{"formula": "Mg4Ir2In5", "sg": "#10", "xc": "r2SCAN", "shear modulus [GPa]": 24.5, "Young's modulus [GPa]": 64.6, "Poisson ratio": 0.32, "density [g/cm³]": 7.67, "hydrostatic bulk modulus [GPa]": 58.4, "universal anisotropy index": 0.74}
{"formula": "δ-yttrium sesquisulfide", "case": "T = 600 K", "xc": "r2SCAN", "lattice thermal conductivity (a) [W/(m K)]": 1.5, "lattice thermal conductivity (b) [W/(m K)]": 2.1, "lattice thermal conductivity (c) [W/(m K)]": 1.3}
{"formula": "(NH4)2SnF6", "sg": "#164", "xc": "r²SCAN+rVV10", "energy of formation [eV/atom]": -1.55}
{"formula": "Sc2In4O9", "sg": "#165", "case": "Sn at the In position (SnIn), Wyckoff 4d, x = 1/3, y = 2/3, z = 0.31, chemical potentials most favourable to this defect", "xc": "r²SCAN with HSE06 band edges", "formation energy with Fermi level in mid gap [eV]": -1.16}
{"formula": "AZTS", "sg": "#3", "xc": "r2SCAN", "energy of formation [eV/atom]": -0.37}
{"formula": "sodium tetrahydrogallate", "sg": "#63", "xc": "r2SCAN", "volume [Å³/atom]": 13.0, "lab value": "volume = 13.32 Å³/atom (diffraction)"}
{"formula": "In2GeTe", "sg": "#115", "case": "treated as non-magnetic", "xc": "r²SCAN+rVV10", "density [g/cm³]": 5.55, "cohesive energy [eV/atom]": 3.17}
{"formula": "beta-lead monoxide", "case": "C at the O position (CO), under the most favorable growth conditions for the defect", "xc": "r²SCAN+rVV10 with HSE06 band edges", "formation energy with Fermi level at valence band top (charge +4) [eV]": -1.90, "formation energy with Fermi level at valence band top (charge +3) [eV]": -1.32, "formation energy with Fermi level at valence band top (charge +2) [eV]": 0.89, "formation energy with Fermi level at valence band top (charge +1) [eV]": 2.78, "formation energy with Fermi level at valence band top (charge -1) [eV]": 6.66, "formation energy with Fermi level at valence band top (charge -2) [eV]": 8.68}